Values from experiment

| composition | unit cell volume [Å³], experimental |
|---|---|
| SiC (cubic, F-43m, 8 atoms per cell, 300 K) | 83 |
| PbTe (rock-salt, Fm-3m, 8 atoms per cell, single crystal, stoichiometric) | 270 |
| MnO (Fm-3m, Z = 4, diffraction) | 88 |
| H8PdC6N4Cl4 (P21/c, 46 atoms per cell, 293 K, diffraction) | 554 |
| ZrCl2 (R3m, hexagonal axes, Z = 3, single crystal, single-crystal X-ray diffraction) | 192 |
| TiS (NiAs type, P63/mmc, Z = 2, 298 K) | 60 |
| Ag2WO4 (Fd-3m, 56 atoms per cell, powder) | 817 |
| HfAl (Cmcm, 8 atoms per cell, quoted from Edshammar) | 151 |
| C6I2F3 (P21212, Z = 4, 110 K, diffraction) | 809 |
| RbNa7Co2O6 (C2/m, Z = 2, diffraction) | 509 |
| SrTiO3 (cubic, Pm-3m, 5 atoms per cell) | 59 |
| Na4Al3Si3ClO12 (P-43n, 46 atoms per cell, 293 K, diffraction) | 700 |
| YCuW2O8 (P2/c, 24 atoms per cell, diffraction) | 293 |
| CaGa2S4 (P21/c, Z = 8, 270 K, diffraction) | 1260 |
| KOsF6 (rhombohedral, R-3, hexagonal axes, 24 atoms per cell, X-ray powder diffraction) | 364 |
| BaFe12O19 (M-type, P63/mmc, 64 atoms per cell) | 696 |
| HoMnO3 (hexagonal, LuMnO3 type, P63cm, 30 atoms per cell, 298 K, cooled from 1100 °C, X-ray diffraction) | 372 |
| V3Ga (Pm-3n, Z = 2) | 112 |
| CdInGaS4 (P3m1, 7 atoms per cell, diffraction) | 169 |
| GaSe (hexagonal, c = 23.86 polytype, R3m, hexagonal axes, 12 atoms per cell) | 289 |
| PrBS3 (Pna21, 20 atoms per cell, 298 K, diffraction) | 404 |
| Hf(MoO4)2 (Pmn21, 22 atoms per cell, 295 K, time-of-flight neutron powder diffraction) | 386 |
| PH3O4 (P212121, 64 atoms per cell, 295 K, diffraction) | 531 |
| CrAs (Pnma, 8 atoms per cell, diffraction) | 124 |